* LuCrO3 [Pnma]: PBE maximum on-site magnetic moment 2.27 μB, μ_0M_s 0.00 T, min(E_non-FM) − EFM -32 meV per magnetic atom [measured: ordered moment = 2.51 μB (for Cr, 4.2 K)]
* triclinic Cs2CrMoCl6 [P-1]: r2SCAN+U maximum on-site magnetic moment 3.43 μB, μ_0M_s 0.00 T, min(E_non-FM) − EFM -43 meV per magnetic atom
* monoclinic Co6H [C2/m]: r2SCAN maximum on-site magnetic moment 1.99 μB, magnitude of the spin polarisation of the Fermi-level density of states 66 %, min(E_non-FM) − EFM 213 meV per magnetic atom
* hexagonal CrRu3 [P63/mmc]: r2SCAN maximum on-site magnetic moment 2.39 μB, μ_0M_s 0.17 T, magnitude of the spin polarisation of the Fermi-level density of states 3 %, min(E_non-FM) − EFM 16 meV per magnetic atom
* orthorhombic Fe2P: r2SCAN maximum on-site magnetic moment 2.72 μB, μ_0M_s 1.07 T, magnitude of the spin polarisation of the Fermi-level density of states 50 %, min(E_non-FM) − EFM 125 meV per magnetic atom [measured: Fe2P (P-62m): ordered moment = 0.92 μB (single crystal, for Fe, 77 K, polarized neutron diffraction at liquid-nitrogen temperature), net moment = 0.98 μB/atom (by magnetisation measurements, on a single crystal)]
* tetragonal CeAlSi [I41md]: PBE maximum on-site magnetic moment 0.77 μB, μ_0M_s 0.17 T, magnitude of the spin polarisation of the Fermi-level density of states 82 %, min(E_non-FM) − EFM 9 meV per magnetic atom [measured: ordered moment = 1.2 μB (single crystal, for Ce, 1.4 K, single-crystal neutron diffraction)]
* orthorhombic NaYCu2O4 [Cmmm]: r2SCAN+rVV10 maximum on-site magnetic moment 0.48 μB, μ_0M_s 0.00 T, min(E_non-FM) − EFM -47 meV per magnetic atom
* L10 FeNi [P4/mmm]: PBE maximum on-site magnetic moment 2.67 μB, μ_0M_s 1.68 T, magnitude of the spin polarisation of the Fermi-level density of states 46 %, min(E_non-FM) − EFM 76 meV per magnetic atom [measured: Fe0.5Ni0.5 (alloy, Fm-3m): ordered moment = 2.6 μB (for Fe, neutron diffraction and magnetometry); FeNi (Fm-3m): saturation magnetisation = 1.6 T (300 K, saturation flux density, quasi-static)]